CaUO<sub>4</sub> (space group R-3m, #166), p-type transport; r2SCAN + spin-orbit coupling; thermoelectric power at 600 K and a carrier density of 1e+18 cm⁻³: 860 uV/K; thermoelectric power at 600 K and a carrier density of 1e+19 cm⁻³: 662 uV/K; thermoelectric power at 600 K and a carrier density of 1e+20 cm⁻³: 464 uV/K; thermoelectric power at 600 K and a carrier density of 1e+21 cm⁻³: 266 uV/K
α-LiSiON; r2SCAN meta-GGA; wavenumber ν̃ of the most intense IR line: 834 cm^-1; maximum IR mode intensity: 801 km/mol; total IR intensity: 3273 km/mol; largest ω<sub>LO</sub> among the polar modes: 1110 cm^-1
CaCrF<sub>5</sub> (space group C2/c, #15); r2SCAN+U; √⟨u²⟩ per Cartesian component for Ca at 0 K: 0.047 Å; √⟨u²⟩ per Cartesian component for Cr at 0 K: 0.038 Å; √⟨u²⟩ per Cartesian component for F at 0 K: 0.069 Å
Mg<sub>6</sub>FeVO<sub>8</sub> (space group Cmmm, #65); r2SCAN+U; largest magnetic moment from the spin density integrated over an atomic sphere: 3.43 μB
Ba5Si2N6 (space group C2/m); r2SCAN shifted to the HSE06 gap; refractive index at 589 nm at 32° to the c axis: 2.45; n(589 nm) at 45° from the a axis: 2.55; n<sub>b</sub>(589 nm): 2.64
Y<sub>3</sub>AlO<sub>6</sub> (space group Cmc2<sub>1</sub>, #36), at a temperature of 300 K; r2SCAN meta-GGA; third-order force as a percentage of the second-order force for classical thermal displacements: 15; percent 4-phonon contribution to τ⁻¹ of heat-carrying phonons: 5; percentage of lattice thermal conductivity from wave-like tunnelling: 8
La<sub>3</sub>W<sub>2</sub>N<sub>6</sub> (space group I4/mmm, #139); r2SCAN meta-GGA; 400–700 nm absorption cross section per volume of a sphere in water in the small-particle limit: 8.1 μm²/μm³; 700–1350 nm absorption cross section per volume of a sphere in water in the small-particle limit: 19 μm²/μm³
Y<sub>6</sub>PN<sub>2</sub>S<sub>3</sub> (space group C2/m, #12); r2SCAN meta-GGA; 44 component of the elastic stiffness tensor in Voigt notation: 103 GPa; 55 component of the elastic stiffness tensor in Voigt notation: 69.3 GPa; 66 component of the elastic stiffness tensor in Voigt notation: 64.3 GPa; 15 component of the elastic stiffness tensor in Voigt notation: 19.6 GPa; 25 component of the elastic stiffness tensor in Voigt notation: -9.1 GPa; 35 component of the elastic stiffness tensor in Voigt notation: -6.0 GPa
MgTi<sub>3</sub>S<sub>6</sub> (space group P-3m1, #164); HSE06 hybrid DFT; calculated direct gap E<sub>g</sub>^dir: 1.04 eV
CuNiMnS<sub>4</sub> (space group Imma, #74); r2SCAN meta-GGA; bulk modulus K: 96 GPa
Ca2Fe(PO4)2·4H2O (space group P-1); r2SCAN+U; 24 component of the elastic stiffness tensor in Voigt notation: 0.2 GPa; 25 component of the elastic stiffness tensor in Voigt notation: -3.4 GPa; 26 component of the elastic stiffness tensor in Voigt notation: 10.3 GPa; 34 component of the elastic stiffness tensor in Voigt notation: 2.0 GPa; 35 component of the elastic stiffness tensor in Voigt notation: -3.1 GPa; 36 component of the elastic stiffness tensor in Voigt notation: 1.0 GPa
MgCd<sub>3</sub>Te<sub>4</sub> (space group P-43m, #215), cobalt-for-magnesium substitution (Co<sub>Mg</sub>); r2SCAN+rVV10 with HSE06 band edges; ZPL energy for hole capture by the -1 charge state: 1.66 eV; d<sub>FC</sub> (hole capture, initial charge state -1): 0.18 eV; mean energy of the phonons coupled to hole capture by a centre of charge -1: 13 meV; lower bound on the Huang–Rhys factor S for hole capture in charge state -1: 13.5; classical activation energy for non-radiative capture of a hole by the defect with charge -1: 3.07 eV; free-to-bound emission peak (radiative hole capture, initial q = -1): 1.48 eV
As2O2Se (space group I4/mmm); N12; atomic volume: 14 A^3/atom
Au<sub>11</sub>In<sub>9</sub> (space group C2/m, #12); r2SCAN meta-GGA; N(E<sub>F</sub>): 0.27 per eV per atom
RhInGa<sub>3</sub> (space group P1, #1); r2SCAN meta-GGA; interband ε<sub>2</sub> at 3 eV: 15; interband ε<sub>2</sub> at 5 eV: 6.5
non-crystalline ZrLaHfNbO<sub>x</sub> (Zr:La:Hf:Nb = 38:29:19:14); r2SCAN+rVV10 (remark: a learned potential made the glass); ρ: 6.409 g/cm^3; E: 117.564 GPa; average cation CN: 6.668; mean bond length ⟨d⟩: 2.239 Å; formation energy per atom (E<sub>form</sub>): -3.615 eV atom⁻¹
MgIr<sub>8</sub>, (110)-cut slab, parent-cubic {100} orientation, thickness of about 12 Å, with replacement of the outermost iridium by platinum; DFT (PBEsol); mean nearest-neighbor separation: 2.659 Å; z<sub>max</sub> − z<sub>min</sub> of the atomic positions: 9.494 Å; first-neighbor distance from a substitutional site to the film's host atoms: 2.653 Å
Zr<sub>3</sub>Pd<sub>3</sub>Al<sub>2</sub>Ga (space group Ama2, #40); SCAN (remark: doubtful: it includes the strain energy of another functional's geometry); relative energy taking the Amm2 atomic ordering with 33% unlike-species pairs as zero: 2.040 meV atom⁻¹
CaLaMg6 (space group Amm2); r2SCAN meta-GGA; heat of formation: -0.1 eV atom⁻¹
La<sub>2</sub>Al<sub>3</sub>Si<sub>4</sub> (space group Cmce, #64); r2SCAN meta-GGA; lanthanum 5d occupation number per atom: 2.3; occupied La 5d band center relative to the Fermi level: -3.34 eV; lanthanum 4f occupation number per atom: 0.2; occupied La 4f band center relative to the Fermi level: -1.84 eV; aluminum 3p occupation number per atom: 1.9; occupied Al 3p band center relative to the Fermi level: -4.66 eV
BiTe (space group F-43m, #216); PET-MAD-S 1.6 (machine-learned potential); heat of formation: 0.3 eV atom⁻¹; vs experiment: BiTe (P-3m1): formation enthalpy -34 kJ/mol (298 K, EMF of concentration cells)
ScCoIrGa (space group F-43m, #216); r2SCAN meta-GGA; gallium 4s occupation number per atom: 1.2; occupied Ga 4s band center relative to the Fermi level: -7.31 eV; gallium 4p occupation number per atom: 2.5; occupied Ga 4p band center relative to the Fermi level: -3.48 eV
Hf<sub>3</sub>TiSe<sub>8</sub> (space group R-3m, #166); BEEF-vdW (remark: doubtful: it includes the strain energy of another functional's geometry); heat of formation: -1.2 eV atom⁻¹
TiNbWN<sub>3</sub> (space group P3m1, #156), neutral niobium-on-titanium antisite (Nb<sub>Ti</sub>), 24-atom simulation cell, with respect to the elemental phases; HSE06 hybrid DFT (remark: doubtful: it includes the strain energy of another functional's geometry); energy of formation: 0.6 eV
LaBiAl<sub>2</sub>O<sub>6</sub> (space group P-3m1, #164); DFT (PBEsol); hole effective mass (harmonic mean over directions): 1.913 mₑ; median optical transition energy: 7.491 eV
RbMnUTe3 (space group P21/m); r2SCAN+rVV10; mean Bader basin volume V<sub>Bader</sub> of Rb: 29.2 Å3; mean Bader basin volume V<sub>Bader</sub> of Mn: 16.0 Å3; mean Bader basin volume V<sub>Bader</sub> of U: 24.0 Å3; mean Bader basin volume V<sub>Bader</sub> of Te: 47.8 Å3
Sr<sub>4</sub>V<sub>4</sub>O<sub>11</sub> (space group Pm, #6); r2SCAN meta-GGA; modulus of rigidity: 84 GPa; E: 211 GPa
ZrCu<sub>2</sub>Si<sub>2</sub> (space group I4/mmm, #139); r2SCAN meta-GGA; mass density: 6.40 g/cm^3; energy relative to the most stable decomposition products: -15 meV atom⁻¹; cohesion energy: 5.06 eV atom⁻¹; electronic density of states at the Fermi level N(E<sub>F</sub>): 0.20 per eV per atom
Sc<sub>6</sub>CoGa<sub>5</sub> (space group Cmmm, #65); r2SCAN + spin-orbit coupling; total spin magnetisation (μ₀M_spin): 0.07 T
F-43m BeSe(110) on R-3m KNdTe2(0001); r2SCAN+rVV10 with HSE06 band edges (remark: 4f levels left out); VBM of the film relative to the substrate: -3.17 eV; CBM of the film relative to the substrate: -1.43 eV
YCoS<sub>3</sub> (space group Pnma, #62); r2SCAN + spin-orbit coupling; spin-splitting energy ΔE (VB): 0.00 meV; valence-band linear Rashba/Dresselhaus spin-splitting coefficient: 0.00 eV Å; spin splitting Δ<sub>CB</sub>: 0.00 meV; k-linear conduction-band spin-splitting coefficient: 0.00 eV Å
AgAuS<sub>4</sub> (space group P2/c, #13); r2SCAN shifted to the HSE06 gap; n(589 nm) at 11° from the a axis: 3.83; n<sub>b</sub>(589 nm): 2.86; refractive index at 589 nm at 21° to the c axis: 4.28